In the laboratory, GdInNi4 (F-43m, 24 atoms per cell, 295 K, powder X-ray diffraction) shows a volume of the conventional unit cell of 356 Å³.
In the laboratory, H2C2N (Pna21, Z = 8, 228 K, diffraction) shows a volume of the conventional unit cell of 418 Å³.
According to lab measurements, TiB2 (P6/mmm, 3 atoms per cell) has a volume of the conventional unit cell of 25.68 Å³.
According to lab measurements, C5H3ON3S (C2/c, Z = 8, 153 K, diffraction) has a volume of the conventional unit cell of 1284 Å³.
In the laboratory, Ca3AsN (Pnma, 20 atoms per cell, diffraction) shows a volume of the conventional unit cell of 430.8 Å³.
In the laboratory, TmAuGe (P63mc, 6 atoms per cell, X-ray diffraction) shows a volume of the conventional unit cell of 119.6 Å³.
According to lab measurements, NaO2 (Pnnm, Z = 2, diffraction) has a volume of the conventional unit cell of 81.19 Å³.
In the laboratory, Mn4Si7 (Mn4Si7 type, P-4c2, 44 atoms per cell) shows a volume of the conventional unit cell of 537.5 Å³.
According to lab measurements, RbVF3 (Pm-3m, Z = 1, diffraction) has a volume of the conventional unit cell of 73.14 Å³.
In the laboratory, HgC4N8H6S2 (P21/c, Z = 2, 293 K, diffraction) shows a volume of the conventional unit cell of 512.4 Å³.
In the laboratory, C6H5ON2SF3 (Pnma, 72 atoms per cell, diffraction) shows a volume of the conventional unit cell of 824.9 Å³.
In the laboratory, As2O5 (P212121, 28 atoms per cell, diffraction) shows a volume of the conventional unit cell of 337.9 Å³.
In the laboratory, V3Ga (Cr3Si type (A15), Pm-3n, Z = 2) shows a volume of the conventional unit cell of 111.6 Å³.
In the laboratory, K2CuCl4(H2O)2 (mitscherlichite, P42/mnm, Z = 2, single crystal) shows a volume of the conventional unit cell of 437.4 Å³.
In the laboratory, Ba2FeSbS5 (Pnma, 36 atoms per cell, 293 K, diffraction) shows a volume of the conventional unit cell of 957.3 Å³.
According to lab measurements, CuSeO3 (Pnma, Z = 4, 295 K, powder XRD) has a volume of the conventional unit cell of 230.5 Å³.